formula  symmetry  case  method  remark  result  experimental value
chalcopyrite MgSiAs₂  -  -  HSEsol  -  calculated least direct gap 1.70 eV; density 3.66 g/cm³; energy above competing phases -19 meV/atom  optical gap = 1.83 eV (at an unstated temperature)
LiClF₂  R3̄m  -  DD-r²SCANH  -  excess of the least direct gap over the band gap by DD-r2SCANH 0.06 eV  -
T2-MgAl₂C₂  -  -  PBEsol on HSE06 bands + spin-orbit coupling  -  electron mobility at 300 K (mean over directions) 226.3 cm²/(V s); electron mobility at 300 K (in the basal plane) 232.9 cm²/(V s); electron mobility at 300 K (along c) 212.9 cm²/(V s); hole mobility at 300 K (mean over directions) 55.17 cm²/(V s); hole mobility at 300 K (in the basal plane) 21.25 cm²/(V s); hole mobility at 300 K (along c) 123.0 cm²/(V s)  -
fcc Ru  -  (111) surface, 6.5 Å film  PBEsol  -  surface energy 2.7 J/m2  -
CaAcF₅  P4/mmm  -  r2SCAN  -  volume 13 Å³/atom  -
BeIn2S4  I-42m  -  r2SCAN  -  density 3.81 g/cm³; cohesive energy 3.79 eV/atom  -
tetragonal Ruddlesden-Popper Sr₃Hf₂O₇  -  -  PBE  -  formation energy -3.2 eV/atom  -
Ni3Ge  Pm-3m  on the lattice of Ni3Sn  PBEsol  doubtful: the average over energy may be far from the value at the Fermi level itself, and can even change the other way  density of states within about 0.2 eV of the Fermi level 0.706 states/eV per atom  -